Calculated properties

Be8P2Se5 (P42/nmc)
functional: r2SCAN+rVV10
ρ_calc: 3.72 g/cm^3
energy above the convex hull of competing phases: 4 meV/atom
cohesive energy: 4.18 eV per atom

Ta2BSe2 (P-3m1)
functional: r2SCAN+D4, from the Fermi surface
average plasma frequency ω_p: 3.86 eV

ThIr2PtB2 (Cmmm, No. 65)
functional: r2SCAN+rVV10
ρ_calc: 16.43 g/cm^3
energy above the convex hull of competing phases: 114 meV/atom
cohesive energy: 7.40 eV per atom
electronic DOS g(E_F): 0.31 per eV per atom

PdPbSb (P213, No. 198)
functional: DFT-r2SCAN
magnetic moment: 0.00 μ_B/atom

ScTaO4 (I-4m2, No. 119), -1.5% strain applied along the [100] axis
functional: DFT-r2SCAN
m_h* (harmonic average over directions): 1.866 m_0
strain-induced change in total energy: 3.126 meV/atom
uniaxial stress (tension positive): -4.889 GPa

CaICl (C2/m, No. 12)
functional: DFT-HSE06
theoretical E_gap: 5.27 eV

BaBe2P2 (P-3m1, No. 164)
functional: DFT-r2SCAN
ρ_calc: 3.82 g/cm^3
energy above the convex hull of competing phases: 144 meV/atom
cohesive energy: 4.00 eV per atom

LiGa3O2F6 (P-3m1, No. 164)
functional: DFT-r2SCAN
remark: without LO-TO splitting
highest phonon wavenumber at q = 0 (without LO–TO splitting): 644 cm⁻¹

Be(OH)2 (C2, No. 5)
functional: DFT-HSE06
theoretical minimum direct band gap: 7.15 eV

Li3SbO4 (C2/c, No. 15)
functional: DFT-HSE06
theoretical minimum direct band gap: 5.18 eV

Li2CN2 (I4/mmm)
functional: r2SCAN+rVV10
ρ_calc: 1.56 g/cm^3
energy above the convex hull of competing phases: -354 meV/atom
cohesive energy: 4.89 eV per atom
observed: density = 1.51 g/cm³ (tetragonal)

CsCl-type CoAl, +1.5% (111) biaxial strain
functional: BLYP
in-plane ρ_0 × λ (⊥ c): 16.91 10⁻¹⁶ Ω m²
ρ_0λ along c: 17.28 10⁻¹⁶ Ω m²
strain-induced change in total energy: 5.711 meV/atom
avg. in-plane stress (+ = tension): 5.059 GPa

Re2Ni3Ge (P-3m1, No. 164)
functional: DFT-r2SCAN
magnetic moment: 0.00 μ_B/atom

ZnSO4 (I-4)
functional: DFT-r2SCAN
ρ_calc: 2.99 g/cm^3
energy above the convex hull of competing phases: 15 meV/atom
cohesive energy: 4.18 eV per atom
observed: ZnSO4 (Pnma): cohesive energy = 2389 kJ/mol (standard enthalpy of atomisation at 298 K); ZnSO4 (orthorhombic, Pnma): density = 3.8 g/cm³ (298 K)

zinc-blende BAs
functional: DFT-r2SCAN
ρ_calc: 5.20 g/cm^3
energy above the convex hull of competing phases: 19 meV/atom
cohesive energy: 4.63 eV per atom
observed: density = 5.22 g/cm³

zinc-blende InP (F-43m), +1.5% uniaxial strain along [001]
functional: PET-MAD-S 1.6 (machine-learned potential)
average volume per atom: 25.8 Å^3/atom
observed: unstrained InP (F-43m): volume = 25.27 Å³/atom (diffraction)